First-principles data

Task: estimate the PBEsol result for tetragonal Sc$_{5}$HfAg$_{4}$ (space group P4/mmm).
Answer: V/N 19.9 Å³ per atom

Task: estimate the r²SCAN+U result for orthorhombic CoSc$_{2}$ZrO$_{6}$ (space group Pcca).
Answer: V/N 11.9 Å³ per atom

Q: What does r2SCAN give for tetragonal Sc$_{8}$Ta (space group I4/mmm)?
A: The V/N is 23.9 Å³ per atom.

In experiments on Rb2CuTaS4 (Fddd), the volume is 28.19 Å³/atom (diffraction).
Q: What does r²SCAN+rVV10 give for orthorhombic Rb$_{2}$CuTaS$_{4}$ (space group Fddd)?
A: The V/N is 27.5 Å³ per atom.

Task: estimate the r2SCAN result for tetragonal Ta$_{2}$MoPb (space group P4/nmm).
Answer: V/N 20.6 Å³ per atom

Q: What does PBEsol give for orthorhombic ordered Si$_{0.5}$Sn$_{0.5}$ (space group Amm2)?
A: The V/N is 26.9 Å³ per atom.

Q: What does r2SCAN give for Zr5TiO6 (space group P-6)?
A: The V/N is 12.4 Å³ per atom.

Q: What does r2SCAN give for IrCoNi2Al4 (space group Fmmm)?
A: The V/N is 12.1 Å³ per atom.

Experiment gives VRh (P4/mmm) at ambient pressure a volume of 13.58 Å³/atom (diffraction).
Task: estimate the PBEsol result for VRh (space group P4/mmm) (at 6 GPa).
Answer: V/N 12.9 Å³ per atom

Task: estimate the r2SCAN result for orthorhombic Ag$_{2}$InAlTe$_{4}$ (space group Pmn2$_{1}$).
Answer: V/N 32.4 Å³ per atom

Q: What does HSE06 give for trigonal In$_{2}$GaAlP$_{4}$ (space group P3m1) (2 GPa)?
A: The V/N is 22.5 Å³ per atom.

Task: estimate the r²SCAN-L result for K3TlF4 (space group Pm-3m).
Answer: V/N 19.6 Å³ per atom

Task: estimate the r²SCAN+rVV10 result for monoclinic Zn$_{2}$SnSb$_{2}$ (space group C2/m).
Answer: V/N 27.8 Å³ per atom

Q: What does r2SCAN give for rhombohedral Ti$_{3}$Mo$_{3}$Sb$_{2}$ (space group R32)?
A: The V/N is 16.7 Å³ per atom.

Q: What does r2SCAN give for tetragonal Sc$_{4}$TiCo$_{5}$ (space group P4/mmm)?
A: The V/N is 15.0 Å³ per atom.

Q: What does r2SCAN give for Hg2Mo2O7 (space group P-1)?
A: The V/N is 15.1 Å³ per atom.

Q: What does r²SCAN+rVV10 give for rhombohedral RhVS$_{3}$ (space group R3c)?
A: The V/N is 16.7 Å³ per atom.

Q: What does OFR2 give for Au2In (space group Fd-3m)?
A: The V/N is 19.9 Å³ per atom.

Q: What does r2SCAN give for Sn2Ge2SPoTe2 (space group Fmm2) (1 + 1 superlattice)?
A: The V/N is 29.9 Å³ per atom.

Q: What does optPBE-vdW give for trigonal AlGeSb (space group P$\bar{3}$m1)?
A: The V/N is 28.9 Å³ per atom.

Task: estimate the HSE06 result for cubic NbTa$_{2}$ (space group Fd$\bar{3}$m).
Answer: V/N 18.7 Å³ per atom

Q: What does r2SCAN give for rhombohedral La$_{5}$Sc (space group R32)?
A: The V/N is 35.4 Å³ per atom.

As measured, unstrained SiO2 (C2/c) has a volume of 11.38 Å³/atom (diffraction).
Q: What does PBEsol give for coesite (SiO$_{2}$) ((100) biaxial strain, ε = +1%)?
A: The V/N is 11.8 Å³ per atom.

Q: What does r²SCAN+rVV10 give for monoclinic CuAsF$_{5}$ (space group P2$_{1}$/m)?
A: The V/N is 13.4 Å³ per atom.